Simulation summary

Crystal; Symmetry; Case; Theory; Remark; Result; lab value
CdSnCl6; R-3, No. 148; -; rev-vdW-DF2+SOC; -; effective mass of electrons 0.46 m0; -
RbTmO2; R-3m, No. 166; fluorine at the oxygen position (F_{O}); r²SCAN with HSE06 band edges; "further charges may be stable; 4f levels left out"; (+/0) CTL below the CBM 0.04 eV; -
LaYSb; I4/mmm, No. 139; -; r²SCAN+rVV10; -; "mean La Bader volume 27.2 Å³; mean Y Bader volume 19.1 Å³; mean Sb Bader volume 41.6 Å³"; -
SrHfGeO5; C2/c, No. 15; at T = 300 K; r2SCAN meta-GGA; -; "a-axis lattice thermal conductivity of a single 100 nm grain 2.2 W/(m K); phonon thermal conductivity in the b direction inside one 100 nm grain 1.8 W/(m K); single-grain lattice thermal conductivity κl (c axis, 100 nm grain) 2.1 W/(m K)"; -
InP; -; complex of carbon at the phosphorus position and oxygen at the phosphorus position (C_{P}–O_{P}); r2SCAN meta-GGA; -; binding energy of the complex (energy cost of separating the pair) for C_{P}′ + O_{P}^{•} ⇌ (C_{P}–O_{P})^{×} 0.38 eV; -
Mg8RhIr2; Immm; -; r2SCAN meta-GGA; -; density of states at the Fermi energy 0.38 per eV per atom; -
Pmn2_1 Cu3PSe4 (110)/Pmc2_1 AlGaN2 (010) [wurtzite (10-10)] heterojunction; -; -; r²SCAN+rVV10 with HSE06 band edges; -; "VBM of the film relative to the substrate 1.91 eV; CBM of the film relative to the substrate -1.41 eV"; -
Ir2HfAl; P4/mmm; -; r2SCAN meta-GGA; -; "N(EF) with SOC 0.34 per eV per atom; cohesive energy Ec including the spin-orbit interaction 6.61 eV/atom"; -
CsCl-type RuGa; -; (221) face; r2SCAN meta-GGA; -; WF 4.78 eV; -
a-Si0.9Al0.1O1.95/GaSb interface; -; -; r²SCAN with hybrid band edges; "a learned potential made the glass; this method failed its lab check"; "CBM of the insulator relative to the semiconductor 4.138 eV; VBM of the semiconductor relative to the insulator 4.665 eV"; -
GaAsSb (50% Sb)/InAlAs (56.25% In) heterojunction grown on InP(001); -; -; HSE06 + spin-orbit coupling; -; "CBM of the second layer relative to the first layer -0.062 eV; VBM of the first layer relative to the second layer 0.614 eV; theoretical energy gap of the first layer 0.741 eV; theoretical energy gap of the second layer 1.293 eV"; -
LiNb3O8; Cm, No. 8; -; HSE06 hybrid DFT; -; theoretical band gap 3.85 eV; LiNb3O8 (P21/c): band gap 3.71 eV (powder, diffuse reflectance)